| compound | space group | method | result | observed |
|---|---|---|---|---|
| aluminate sodalite Cd4Al6O12S | - | r2SCAN | S_vib(50 K) 39 J/(mol K); S_vib(100 K) 129 J/(mol K); S_vib(200 K) 299 J/(mol K); S_vib(298 K) 444 J/(mol K); S_vib(600 K) 770 J/(mol K); S_vib(1000 K) 1044 J/(mol K) | - |
| hexagonal Sc5Si3 | No. 193 | r2SCAN | S_vib(50 K) 9.6 J/(mol K); S_vib(100 K) 50.4 J/(mol K); S_vib(200 K) 141.6 J/(mol K); S_vib(298 K) 210.4 J/(mol K); S_vib(600 K) 342.4 J/(mol K); S_vib(1000 K) 442.4 J/(mol K) | - |
| orthorhombic Ni3Ir13 | No. 38 | PBEsol+DMFT at 600 K with a fixed double counting | magnetic-ion contribution to the states at the poorer edge of the DMFT gap (0 if there is no gap or a wide band sets it) 0.00 %; electronic heat capacity coefficient by DMFT 46.7 mJ/(mol K²) | - |
| tetragonal LaCo6As2 | No. 123 | PBEsol+DMFT | linear specific heat coefficient γ 190.26 mJ/(mol K²) | - |
| rhombohedral Li6HgSn | No. 166 | r2SCAN | energy above hull (E_hull) 11 meV per atom; cohesive energy (E_coh) 2.01 eV per atom; D(E_F) 0.32 per eV per atom; bare electronic specific heat coefficient γ 6.08 mJ/(mol K²); ρ_calc 4.27 g/cm3; DFT+SOC formation energy -0.379 eV per atom | - |
| L10 CoPt | No. 123 | PBEsol+DMFT | linear specific heat coefficient γ 36.30 mJ/(mol K²) | - |
| orthorhombic Ti2Co | No. 63 | r2SCAN | energy above hull (E_hull) 82 meV per atom; cohesive energy (E_coh) 4.89 eV per atom; D(E_F) 0.85 per eV per atom; bare electronic specific heat coefficient γ 6.03 mJ/(mol K²); ρ_calc 5.94 g/cm3 | Ti2Co (Fd-3m): Sommerfeld coefficient 5.85 mJ/(mol K²) (by heat capacity, on a single crystal) |
| orthorhombic Y6SiS4 | No. 63 | r2SCAN | energy above hull (E_hull) 27 meV per atom; cohesive energy (E_coh) 5.58 eV per atom; D(E_F) 0.56 per eV per atom; bare electronic specific heat coefficient γ 14.5 mJ/(mol K²); ρ_calc 4.59 g/cm3 | - |